Formula & Symmetry & Case & Theory & Calculated band gap [eV] & expt. \\
\hline
K2CoO2 & P21/c & - & HSE & 3.65 & - \\
Y3B2 & R-3m & lattice fixed to that of Y3C2 & HSE06+D3(BJ) & 0.00 & - \\
CaZnSiGeN4 & I-4 & ε_biax = +2% in the (001) plane & HSE & 3.48 & - \\
C18H34MnN4O14 & P-1 & - & HSE & 3.48 & - \\
C16H14N4O3S & P-1 & - & HSE & 2.35 & - \\
B2GaAl2N5 & I-4m2 & - & HSE & 3.93 & - \\
Na2Se·5H2O & Cmcm & - & HSE & 4.32 & - \\
Re2AlGaSi2 & I-4m2 & - & HSEsol & 0.95 & - \\
Ga3GeSbAs2 & Imm2 & - & HSE & 0.85 & - \\
Ba2IrNi & R3m & - & r2SCAN+rVV10 & 0.00 & - \\
chalcopyrite CuAlS2 & I-42d & +4.5% shear deformation between [100] and [001] & HSE & 3.14 & unstrained CuAlS2 (chalcopyrite, I-42d): band gap = 3.5 eV (298 K) \\
BiMnO4 & Cmmm & - & HSE & 0.00 & - \\
SnSi4Ge2C3 & Cm & - & HSE & 0.00 & - \\
BaHfN2 & P4/nmm & - & r2SCANh & 2.32 & band gap = 2.17 eV (polycrystal, optical absorption edge) \\
Ca4Hf4O11 & Pm & - & HSE & 1.52 & - \\
TiTaReOs & F-43m & - & HSE & 0.00 & - \\
V2FeCoIr2Al2 & P-4m2 & - & r²SCAN & 0.00 & - \\
CsFeInCl6 & C2 & - & HSE & 3.54 & - \\
CsRb2Np3O12 & R-3m & - & HSE & 2.81 & - \\
LiHI3 & P-1 & - & HSE & 2.48 & - \\
Ag3AuIn8 & Ibam & - & HSE & 0.00 & - \\
CsRbH4N2 & Pm & - & B3PW91 & 3.71 & - \\
EuGe(PO4)2 & C2/m & - & HSE & 2.74 & - \\
Sr2SnO4 & Cmce & - & HSE & 4.61 & optical gap = 4.6 eV (roughly, at an unstated temperature, by optical absorption) \\